compound, source, unit cell volume [Å³]
"LiSiBO4 (I-4, Z = 2, diffraction)", experimental, 130
"Ba3As14 (P21/c, Z = 2, diffraction)", experimental, 938
"CrBr3 (rhombohedral BiI3 type, R-3, hexagonal axes, Z = 6, 300 K, hexagonal setting, powder diffraction)", experimental, 630
"PbMg(CO3)2 (R32, Z = 3, hexagonal axes)", experimental, 348
"NpBe13 (Fm-3c, 112 atoms per cell)", experimental, 1080
"CuCrSe2 (rhombohedral, R3m, hexagonal axes, Z = 3)", experimental, 227
"Ba2CoCl6 (P21/c, 36 atoms per cell, diffraction)", experimental, 949
"PbS (cubic, Fm-3m, Z = 4)", experimental, 209
"NbN (fcc, Fm-3m, Z = 4)", experimental, 84
"UTeAs (I4/mmm, 12 atoms per cell, diffraction)", experimental, 297
"BaCeC2O6F (R-3m, hexagonal axes, 66 atoms per cell, diffraction)", experimental, 857
"Ca3(PO4)2 (γ (tuite structure), R-3m, hexagonal axes, Z = 3, synthetic)", experimental, 446